Computed values

Task: estimate the r2SCAN+U result for Rb₂Cu₉CdV₆O₂₆ (space group Pm, No. 6) (remark: the magnetic order is undecided).
Answer: maximum atomic magnetic moment μ_max 0.73 μB, saturation magnetic polarisation J_s 0.02 T and energy advantage of parallel spin alignment over the best alternative arrangement -8 meV per magnetic atom

Q: What does r2SCAN+rVV10 give for MnWSiS₆ (space group P1̄, No. 2) (remark: the magnetic order is undecided)?
A: The maximum atomic magnetic moment μ_max is 2.81 μB and the saturation magnetic polarisation J_s is 0.00 T.

Q: What does r2SCAN+U give for TiV₂O₆ (space group Pbcn, No. 60)?
A: The maximum atomic magnetic moment μ_max is 0.82 μB, the saturation magnetic polarisation J_s is 0.26 T and the energy advantage of parallel spin alignment over the best alternative arrangement is 1.9 meV per magnetic atom.

Q: What does r²SCAN give for Fe₃Cr₃W₈N₁₆ (space group R3̄m, No. 166)?
A: The maximum atomic magnetic moment μ_max is 3.50 μB, the saturation magnetic polarisation J_s is 0.38 T, the magnitude of the spin polarization at the Fermi level is 50 % and the energy advantage of parallel spin alignment over the best alternative arrangement is -33 meV per magnetic atom.

Task: estimate the r²SCAN result for CuFe6Cr2Te6 (space group P-1).
Answer: maximum atomic magnetic moment μ_max 3.92 μB, saturation magnetic polarisation J_s 0.92 T, magnitude of the spin polarization at the Fermi level 19 % and energy advantage of parallel spin alignment over the best alternative arrangement 22 meV per magnetic atom

Task: estimate the r²SCAN result for Mn₃CoSi₄ (space group R3, No. 146).
Answer: maximum atomic magnetic moment μ_max 2.11 μB, saturation magnetic polarisation J_s 0.79 T, magnitude of the spin polarization at the Fermi level 58 % and energy advantage of parallel spin alignment over the best alternative arrangement 34.2 meV per magnetic atom

Q: What does r²SCAN give for Li₂NiGeO₄ (space group P2/c, No. 13)?
A: The maximum atomic magnetic moment μ_max is 1.62 μB, the saturation magnetic polarisation J_s is 0.00 T and the energy advantage of parallel spin alignment over the best alternative arrangement is -4 meV per magnetic atom.

Q: What does r2SCAN+U give for Ni2Ge3O8 (space group Cmce)?
A: The maximum atomic magnetic moment μ_max is 1.68 μB, the saturation magnetic polarisation J_s is 0.00 T and the energy advantage of parallel spin alignment over the best alternative arrangement is -6 meV per magnetic atom.

Task: estimate the r²SCAN result for Ta₂Fe₃Ge (space group R3̄m, No. 166).
Answer: maximum atomic magnetic moment μ_max 2.33 μB, saturation magnetic polarisation J_s 0.00 T, magnitude of the spin polarization at the Fermi level 0.00 % and energy advantage of parallel spin alignment over the best alternative arrangement -13 meV per magnetic atom

Q: What does r2SCAN+U give for BiVO3 (space group P21/c)?
A: The maximum atomic magnetic moment μ_max is 1.53 μB, the saturation magnetic polarisation J_s is 0.00 T and the energy advantage of parallel spin alignment over the best alternative arrangement is -2 meV per magnetic atom.

Q: What does r²SCAN give for Hf2FeP (space group P21/m)?
A: The maximum atomic magnetic moment μ_max is 0.98 μB, the saturation magnetic polarisation J_s is 0.00 T and the magnitude of the spin polarization at the Fermi level is 0.00 %.

Task: estimate the r²SCAN result for La2GaSi (space group P21/m) (remark: the magnetic order is undecided).
Answer: maximum atomic magnetic moment μ_max 0.07 μB, saturation magnetic polarisation J_s 0.00 T, magnitude of the spin polarization at the Fermi level 5 % and energy advantage of parallel spin alignment over the best alternative arrangement -1 meV per magnetic atom

Task: estimate the r²SCAN result for MnPd₄ (space group I4/m, No. 87).
Answer: maximum atomic magnetic moment μ_max 4.22 μB, saturation magnetic polarisation J_s 0.00 T, magnitude of the spin polarization at the Fermi level 0.00 % and energy advantage of parallel spin alignment over the best alternative arrangement -38 meV per magnetic atom

Q: What does r2SCAN+rVV10 give for monoclinic CuF2 (space group P21/c)?
A: The maximum atomic magnetic moment μ_max is 0.74 μB, the saturation magnetic polarisation J_s is 0.00 T and the energy advantage of parallel spin alignment over the best alternative arrangement is -25.3 meV per magnetic atom.
When it is measured, the ordered moment is 0.75 μB (monoclinic distorted rutile, for Cu, neutron powder diffraction).

Task: estimate the r2SCAN+U result for KFeO2 (space group I-42d).
Answer: maximum atomic magnetic moment μ_max 3.69 μB, saturation magnetic polarisation J_s 0.00 T and energy advantage of parallel spin alignment over the best alternative arrangement -304.9 meV per magnetic atom
As measured, KFeO2 (Pbca) has an ordered moment of 3.91 μB (for Fe).

Task: estimate the r²SCAN result for Cr2GaGe (space group P21).
Answer: maximum atomic magnetic moment μ_max 3.07 μB, saturation magnetic polarisation J_s 0.00 T, magnitude of the spin polarization at the Fermi level 0.00 % and energy advantage of parallel spin alignment over the best alternative arrangement -235 meV per magnetic atom

Q: What does r²SCAN give for NaZr₆C₂ (space group R3̄m, No. 166) (remark: the magnetic order is undecided)?
A: The maximum atomic magnetic moment μ_max is 0.14 μB, the saturation magnetic polarisation J_s is 0.03 T and the magnitude of the spin polarization at the Fermi level is 9 %.

Task: estimate the r2SCAN+rVV10 result for Cu₂TiO₃(SeO₃) (space group P1̄, No. 2).
Answer: maximum atomic magnetic moment μ_max 0.66 μB, saturation magnetic polarisation J_s 0.00 T and energy advantage of parallel spin alignment over the best alternative arrangement -8 meV per magnetic atom

Task: estimate the r2SCAN+U result for Ta₃V₅O₁₅ (space group P1̄, No. 2).
Answer: maximum atomic magnetic moment μ_max 1.52 μB, saturation magnetic polarisation J_s 0.46 T and energy advantage of parallel spin alignment over the best alternative arrangement 3 meV per magnetic atom

Task: estimate the r²SCAN result for Sc₂AlTi₂N₃ (space group P6₃/mmc, No. 194) (remark: the magnetic order is undecided).
Answer: maximum atomic magnetic moment μ_max 0.15 μB, saturation magnetic polarisation J_s 0.07 T, magnitude of the spin polarization at the Fermi level 20 % and energy advantage of parallel spin alignment over the best alternative arrangement 3 meV per magnetic atom

Q: What does r²SCAN give for Ag₂MnSnS₄ (space group Pmn2₁, No. 31)?
A: The maximum atomic magnetic moment μ_max is 4.18 μB, the saturation magnetic polarisation J_s is 0.00 T and the energy advantage of parallel spin alignment over the best alternative arrangement is -7 meV per magnetic atom.

Task: estimate the r²SCAN result for Fe3Zn5 (space group Cmmm).
Answer: maximum atomic magnetic moment μ_max 2.69 μB, saturation magnetic polarisation J_s 0.83 T, magnitude of the spin polarization at the Fermi level 12 % and energy advantage of parallel spin alignment over the best alternative arrangement 33.3 meV per magnetic atom

Q: What does r2SCAN+U give for SrV₃O₉ (space group C222₁, No. 20) (remark: the magnetic order is undecided)?
A: The maximum atomic magnetic moment μ_max is 0.37 μB, the saturation magnetic polarisation J_s is 0.05 T and the energy advantage of parallel spin alignment over the best alternative arrangement is 0.0 meV per magnetic atom.

Q: What does r²SCAN give for ThFeAl (space group Imma, No. 74)?
A: The maximum atomic magnetic moment μ_max is 2.67 μB, the saturation magnetic polarisation J_s is 0.00 T, the magnitude of the spin polarization at the Fermi level is 0.00 % and the energy advantage of parallel spin alignment over the best alternative arrangement is -29 meV per magnetic atom.